MN12-SX run on cesium magnesium chloride [#221], in the CsCdCl3 lattice finished: calculated smallest direct gap = 5.621 eV [experiment: unstrained CsMgCl3 (P63/mmc): band gap 8.5 eV]
r²SCAN run on YInTeO6 [#163], T/K = 600 finished: lattice thermal conductivity (a) = 4.9 W/(m K), lattice thermal conductivity (b) = 4.9 W/(m K), lattice thermal conductivity (c) = 3.6 W/(m K)
r²SCAN+rVV10 run on cesium terbium sulfide CsTbS2 [#166] (remark: without LO-TO splitting) finished: highest zone-center phonon = 278 cm-1
r²SCAN+rVV10 run on K2SnTe3 [Cmce], 119Sn Mössbauer spectrum finished: isomer shift against CaSnO3 or SnO2 (Sn) = 1.89 mm/s, quadrupole splitting (Sn) = -0.68 mm/s, field gradient Vzz (Sn) = 8.00 ×10²¹ V/m², field gradient's asymmetry (Sn) = 0.37
r²SCAN+rVV10 run on C11H13N5 [P-1] finished: electron mass (at 5° from c) = 7.8 m_e, electron mass (at 6° from [1−10]) = 17 m_e, electron mass (at 22° from [110]) = 46 m_e
GGA-PBEsol run on K2Cd2F4BrCl [I4mm] finished: static dielectric constant = 5.7
PBEsol+DMFT run on Sc2Ni2S7 [Fd-3m] finished: largest lasting moment of a d shell in the paramagnet = 0.069 μB, largest instantaneous moment of a d shell = 0.977 μB, mass enhancement of the quasiparticles = 1.080
r²SCAN+rVV10 run on C8H20Cl4O6Tc [Fdd2] finished: electron density of states mass = 16 m_e, effective density of conduction states at 300 K = 1.6e+21 per cm³, distance to the next conduction band of its spin = 0.00 eV, distance to the conduction bottom of the other spin = 1.07 eV, hole mass = 12 m_e, hole density of states mass = 7.0 m_e
r²SCAN with spin–orbit coupling run on SbSiSe3 [#148] (remark: The undoped crystal's own electrons and holes change the coefficient by 10 μV/K or more up to 10¹⁹ per cm³ at 900 K, and the second set's often at heavier doping and lower temperature too. Those values hang on the gap, and on giving electrons and holes the same relaxation time. r2SCAN usually makes a gap too narrow. HSE06 gives these bands a gap of 0.89 eV) finished: undoped Seebeck coefficient with scattering by density of states (600 K) = -536 μV/K, undoped Seebeck coefficient with scattering by density of states (900 K) = -326 μV/K
r²SCAN run on Cs9(CN)2Cl7 [#157] finished: formation energy = -1.68 eV/atom
r²SCAN+rVV10 run on rubidium samarium sulfide RbSmS2 [#166] finished: bulk over shear modulus = 1.63, longitudinal sound speed = 4.39 km/s, transverse sound speed = 2.55 km/s, mean sound speed = 2.83 km/s, Debye temperature = 277 K, minimum lattice thermal conductivity = 0.57 W/(m K)
r²SCAN run on Y6P2SeS3 [#12] finished: unscreened plasma energy of free electrons = 4.12 eV, least unscreened plasma energy over polarisations = 3.53 eV, lowest plasmon = 2.17 eV, width of clear window above plasmon = 0.27 eV, plasmonic quality −ε1/ε2 at 633 nm = 1.5, sunlight absorbed by an opaque piece = 40 %
r²SCAN run on Ti-Ni-Al compound Ti6NiAl2 [#189] finished: shear modulus = 73.7 GPa, Young's modulus = 186 GPa, Poisson ratio = 0.26, density = 4.57 g/cm³, hydrostatic bulk modulus = 130 GPa, universal anisotropy index = 0.02
r²SCAN run on Ba-Al compound Ba5Al [#123] finished: electrons outside the atoms per formula unit = 0.04
r²SCAN+rVV10 run on ScB2(0001) covered by Mg(0001) finished: work of separation = 4.46 J/m², shortest distance across = 2.45 Å, contact potential = -1.83 eV
r²SCAN+U+rVV10 shifted to the HSE06 gap run on Fe2SbBr8 [#12] finished: calculated onset above band gap = 0.11 eV, onset of direct absorption at 10 per μm = 0.63 eV, direct absorption at 589 nm = 0.90 per μm, efficiency of an ideal solar cell 0.5 μm thick by direct absorption = 10.8 %
r²SCAN+rVV10 with HSE06 band edges run on P-3m1 La2O3(0001) on R-3m KLaTe2(10-14) finished: valence offset (film less substrate) = -2.03 eV, conduction offset (film less substrate) = 1.29 eV
GGA-PBEsol run on Ir-Ni-Cu compound IrNi3Cu2 [#164] finished: magnetic moment = 0.24 μB/atom
r²SCAN run on Ba3Au3O [C2/m] finished: mean Bader charge (Ba) = 1.38 e, mean Bader charge (Au) = -0.91 e, mean Bader charge (O) = -1.41 e
HSE run on Sn3TeSe8 [#166] (remark: doubtful) finished: calculated band gap = 0.34 eV
r²SCAN run on orthorhombic sodium tantalate [#62], T/K = 600 finished: cubic forces at classical thermal displacements percent of harmonic = 20, four phonon percent of heat carrying phonons scattering = 23, tunnelling percent of conductivity = 37
r²SCAN+rVV10 run on manganese phosphorus trisulfide [#148], T/K = 600 finished: lattice thermal conductivity = 2.3 W/(m K), isotopically pure lattice thermal conductivity = 2.3 W/(m K), lattice thermal conductivity in 100 nm grains = 1.8 W/(m K), lattice thermal diffusivity = 1.2 mm²/s, isochoric heat capacity = 1.95 MJ/(m³ K), heat capacity weighted anharmonic linewidth percent of frequency = 4.5
r²SCAN+U run on ScGeMoO6 [#102], T/K = 600 finished: lattice thermal conductivity = 5.6 W/(m K), isotopically pure lattice thermal conductivity = 5.6 W/(m K), lattice thermal conductivity in 100 nm grains = 4.6 W/(m K), lattice thermal diffusivity = 1.6 mm²/s, isochoric heat capacity = 3.52 MJ/(m³ K), heat capacity weighted anharmonic linewidth percent of frequency = 4.5
r²SCAN+rVV10 run on silver bromide AgBr2 [#12] finished: volume = 27.2 Å³/atom